Computed values

[r²SCAN+rVV10] ZrSe2S (P21/m), at 600 K: median free path (heat carriers) = 4.3 nm, median speed (heat carriers) = 2.1 km/s, median lifetime (heat carriers) = 2.1 ps
[MS-B86bl] EuPd2Si2 (P4/nmm, #129): volume = 17.7 Å³/atom
[r²SCAN] CuFe3Cr8S16 (P-4m2, #115): states at the Fermi level = 0.29 per eV per atom
[HSE06] 4H-SiC (P63mc), F on C's site next to vanadium (V, which isn't a vacancy) on Si's site: net spin moment (charge +3) = 1 μB, net spin moment (charge +2) = 2 μB, net spin moment (charge 0) = 2 μB, net spin moment (charge -1) = 3 μB
[r²SCAN-L] ReFeAl (I4mm, #107): density of states within about 0.2 eV of the Fermi level = 0.899 states/eV per atom, mean Fermi velocity = 1.711 10⁵ m/s
[SOGGA] ScHfRuNi (F-43m): volume = 15.7 Å³/atom
[r²SCAN] Mg2Cu2Zn (Immm): states at the Fermi level per eV per atom of its element (Cu 3d) = 0.070, states at the Fermi level per eV per atom of its element (Zn 3d) = 0.007
[r²SCAN+rVV10] ScMgAl2 (P42/mmc, #131): bulk modulus = 76 GPa
[r²SCAN] Ba3Y(BO3)3(31-42) slab (R-3, #148), terminated by Ba (out of Ba3B3O4), with O, half a plane of O, half a plane of O, Ba2B3O4 (out of Ba3B3O4) and O beneath, from the bulk band edges: surface ionization energy = 4.95 eV
[r²SCAN+rVV10] cubic Au(111) on a rhombohedral KBrO3(11-20) substrate: shortest distance across = 2.58 Å, interface dipole = 0.621 eV
[r²SCAN] Ca3Pd (Cmcm, #63): elastic constant (C44) = 11.1 GPa, elastic constant (C55) = 19.3 GPa, elastic constant (C66) = 15.5 GPa
[r²SCAN] V4CP2N (P-3m1): plasma frequency = 4.09 eV, rms Fermi velocity = 3.51 ×10⁵ m/s, resistivity times mean free path = 11.0 ×10⁻¹⁶ Ω m², lowest plasma frequency = 4.07 eV, highest plasma frequency = 4.10 eV, resistivity times mean free path along best axis = 10.4 ×10⁻¹⁶ Ω m²
[r²SCAN + spin-orbit coupling] Tl2GeS3 (P-1, #2), negative charge carriers (e⁻): Seebeck coefficient at 600 K (doping 1e+18 per cm³) = -632 μV/K, Seebeck coefficient at 600 K (doping 1e+19 per cm³) = -435 μV/K, Seebeck coefficient at 600 K (doping 1e+20 per cm³) = -251 μV/K, Seebeck coefficient at 600 K (doping 1e+21 per cm³) = -99 μV/K
[r²SCAN+U] TlCo3O6 (C2/m): electrons per atom (filled shells, Tl 6s) = 0.9, band centre from the valence band top (filled shells, Tl 6s) = -5.00 eV, electrons per atom (filled shells, Tl 6p) = 0.6, band centre from the valence band top (filled shells, Tl 6p) = -4.02 eV, electrons per atom (filled shells, Co 3d) = 7.2, band centre from the valence band top (filled shells, Co 3d) = -1.92 eV
[PET-MAD-S 1.6+D3(BJ) (machine-learned potential)] orthorhombic SiS2 (Ibam, #72), -3% strain applied along the [100] axis (remark: without LO-TO splitting): top optical phonon = 627 cm-1; vs experiment: unstrained SiS2 (bulk chain structure of edge-sharing tetrahedra, Ibam): highest zone-centre phonon = 630 cm⁻¹ (Raman)
[r²SCAN+rVV10] Sr2Mg3Bi4 (Cmce, #64): states at the Fermi level per eV per atom of its element (Sr 4d) = 0.14, states at the Fermi level per eV per atom of its element (Bi 6s) = 0.010, states at the Fermi level per eV per atom of its element (Bi 6p) = 0.47
[r²SCAN] CoInAs (Pmn21, #31): plasma frequency = 3.05 eV, rms Fermi velocity = 3.98 ×10⁵ m/s, resistivity times mean free path = 25.7 ×10⁻¹⁶ Ω m², lowest plasma frequency = 1.68 eV, highest plasma frequency = 4.59 eV, resistivity times mean free path along best axis = 13.2 ×10⁻¹⁶ Ω m²
[r²SCAN] TiNb2AlB8 (P6/mmm): states at the Fermi level = 0.21 per eV per atom
[r²SCAN] Ti4N3S (P63/mmc, #194): elastic constant (C11) = 439 GPa, elastic constant (C12) = 127 GPa, elastic constant (C13) = 151 GPa, elastic constant (C33) = 433 GPa, elastic constant (C44) = 184 GPa
[PBEsol] ScAg3As2O8 (C2/m, #12), pressurized to 2 GPa: lowest optical phonon at the zone centre (negative if imaginary) = -33.85 cm⁻¹
[r²SCAN] In4P6N12S (Cm, #8) (remark: without LO-TO splitting): top optical phonon = 1259 cm-1
[r²SCAN] MgIr2Ga2 (P4/mbm, #127): colour CIELAB (L*) = 77, colour CIELAB (a*) = -2, colour CIELAB (b*) = 2, colour CIELAB (C*) = 3
[r²SCAN] K4ZnSeS2 (P21/c), (011) surface: surface energy = 0.23 J/m2
[r²SCAN+U] Sr2FeMoO6 (C2/m, #12): interband ε2 (3 eV) = 1.2, interband ε2 (5 eV) = 4.2
[r²SCAN] MgZr4Ag (P4/mmm, #123): unscreened plasma energy of free electrons = 3.34 eV, lowest plasmon = 13.23 eV, plasmonic quality −ε1/ε2 at 633 nm = 0.22, sunlight absorbed by an opaque piece = 39 %, daylight through a 10 nm film = 21 %, width of hyperbolic range = 0.00 eV
[r²SCAN+rVV10] Ba2NiP2 (C2/m, #12) (remark: metallic, and in good metals electrons carry most of the heat): bulk over shear modulus = 1.75, longitudinal sound speed = 4.37 km/s, transverse sound speed = 2.49 km/s, mean sound speed = 2.77 km/s, Debye temperature = 282 K, minimum lattice thermal conductivity = 0.61 W/(m K)
[r²SCAN] La2PdPt4Sn3 (P-4m2, #115): interband ε2 (0.5 eV) = 54, interband ε2 (0.75 eV) = 35, interband ε2 (1 eV) = 28, interband ε2 (1.25 eV) = 23, interband ε2 (1.5 eV) = 16, interband ε2 (2 eV) = 14
[BLYP] wurtzite InSb: volume = 39.5 Å³/atom; vs experiment: InSb (F-43m): volume = 33.98 Å³/atom (diffraction)
[r²SCAN] ordered YIn0.2Al0.8 (P4/mmm, #123): calculated band gap = 0.00 eV
[r²SCAN] CeU3Pu2N6 (C2/m): sizes of spin moments (with spin-orbit coupling, Ce) = 0.48 μB, sizes of spin moments (with spin-orbit coupling, Pu) = 4.14 μB, net spin moment (with spin-orbit coupling) = 3.79 μB per formula unit
[r²SCAN+U] MnVAsO6 (P-31c, #163): Curie temperature = 6.1 K, mean field temperature = 7.9 K, Curie Weiss temperature = 7.9 K, magnon bandwidth = 1.6 meV, spin wave stiffness = 4.0 meV Å², exchange stiffness = 0.08 pJ/m
[r²SCAN] Cu4Au3 (Immm, #71): calculated band gap with spin-orbit coupling = 0.00 eV